Calculated properties

According to r2SCAN+rVV10, Pmmn Cu3Sn(001)/Pm-3m BaZrO3(100) has a closest atomic contact across the interface of 2.17 Å and a potential step due to the interface dipole of 3.16 eV.

According to DFT-r2SCAN, Sc2Ni5As3 in Cmc21 has a dNN(Ni–As) of 2.28 Å, a dNN(Sc–As) of 2.72 Å and a dNN(Sc–Ni) of 2.73 Å.

According to r2SCAN+rVV10, C18H8O2S2 in P21/c has a principal EFG component Vzz at the O site of -16.7 ×10²¹ V/m², an electric field gradient asymmetry η at the oxygen nucleus of 0.09, an O quadrupolar coupling constant CQ (absolute value) of 10.3 MHz, a highest-frequency O NQR line of 3.10 MHz, a principal EFG component Vzz at the S site of 13.9 ×10²¹ V/m² and an electric field gradient asymmetry η at the sulfur nucleus of 0.04.

At the DFT-r2SCAN level, TiTaFe2Ir2Al2 in P-4m2, no. 115 shows a 3d-projected local density of states at the Fermi level per eV per titanium atom of 0.21, a 5d-projected local density of states at the Fermi level per eV per tantalum atom of 0.17, a 3d-projected local density of states at the Fermi level per eV per iron atom of 0.45, a 5d-projected local density of states at the Fermi level per eV per iridium atom of 0.18 and a 3p-projected local density of states at the Fermi level per eV per aluminum atom of 0.10.

At the a Pourbaix diagram (r2SCAN, with tabulated energies of ions and oxides) level, Zr2Si2SbTe in P4/nmm (pH: 7) shows a Gibbs free energy relative to the stable Pourbaix phases at 1.23 V and pH 7 of 7.31 eV/atom, a fraction of atoms, not counting oxygen and hydrogen, that pass into solution or the gas phase at pH 7 and a potential of 1.23 V of 33 % and a volume ratio of oxygen-containing solid products to the parent phase at pH 7 and 1.23 V of 1.1.

At the DFT-HSE06 level, N replacing Se (N_{Se}) in Cu2SiSeS2 in Imm2, no. 44 shows a charge-state transition level (1-/0) referenced to the VBM of 0.06 eV and a charge-state transition level (1-/0) under the CBM of 1.21 eV.

According to DFT-r2SCAN, K4Co7O16 in P21 has a bulk elastic modulus of 80 GPa.

At the DFT-r2SCAN level, Sc8OS3 in R-3m, no. 166 shows a dNN(Sc–O) of 2.30 Å and a dNN(Sc–S) of 2.49 Å.